Q: What does an estimate of Ce³⁺'s light (PBEsol ΔSCF and a learned potential's force constants, scaled to measurement) give for yttrium borate (R-3c)?
A: The estimated energy of Ce³⁺'s 5d-4f emission is 3.58 eV.

Task: estimate the an estimate of Ce³⁺'s light (r²SCAN+U ΔSCF and a learned potential's force constants, scaled to measurement) result for scheelite-type barium molybdate.
Answer: estimated energy of Ce³⁺'s 5d-4f emission 3.18 eV

Task: estimate the an estimate of Ce³⁺'s light (r²SCAN+U ΔSCF and a learned potential's force constants, scaled to measurement) result for Ca4 Cu1 Li11 N16 P4 Sr4 (P1).
Answer: estimated energy of Ce³⁺'s 5d-4f emission 1.20 eV

Task: estimate the an estimate of Ce³⁺'s light (r²SCAN+U ΔSCF and a learned potential's force constants, scaled to measurement) result for γ-yttrium disilicate.
Answer: estimated energy of Ce³⁺'s 5d-4f emission 3.34 eV

Task: estimate the an estimate of Ce³⁺'s light (PBEsol ΔSCF and a learned potential's force constants, scaled to measurement) result for Lu1 N1 O2 Si1 (C2/c).
Answer: estimated energy of Ce³⁺'s 5d-4f emission 3.34 eV

Task: estimate the an estimate of Ce³⁺'s light (r²SCAN+U ΔSCF and a learned potential's force constants, scaled to measurement) result for Sr2GeO4 (P21/c).
Answer: estimated energy of Ce³⁺'s 5d-4f emission 3.00 eV

Q: What does an estimate of Ce³⁺'s light (r²SCAN+U ΔSCF and a learned potential's force constants, scaled to measurement) give for Lu4Hf3O12 (P-1)?
A: The estimated energy of Ce³⁺'s 5d-4f emission is 2.57 eV.